As measured, C9H4BN2O2 (P-1, Z = 2, 173 K, diffraction) is found to have a unit cell volume of 419 Å³.
As measured, Sr3NiIrO6 (rhombohedral chain structure (K4CdCl6-type), R-3c, hexagonal axes, 66 atoms per cell, 100 K, hexagonal setting, neutron powder diffraction) is found to have a unit cell volume of 893 Å³.
As measured, Gd5Rh3 (Mn5Si3 type, P63/mcm, 16 atoms per cell, high-temperature form) is found to have a unit cell volume of 380 Å³.
VO (NaCl type, Fm-3m, 8 atoms per cell, 298 K) was studied experimentally, and its unit cell volume equals 68 Å³.
BiP3O9 (P21/c, Z = 4, diffraction) was studied experimentally, and its unit cell volume equals 680 Å³.
H6C6S (Pbcn, 104 atoms per cell, 90 K, diffraction) was studied experimentally, and its unit cell volume equals 1140 Å³.
V (bcc, Im-3m, 2 atoms per cell) was studied experimentally, and its unit cell volume equals 28 Å³.
K2Be2Zn2Si3O11 (Imma, 80 atoms per cell, diffraction) was studied experimentally, and its unit cell volume equals 974 Å³.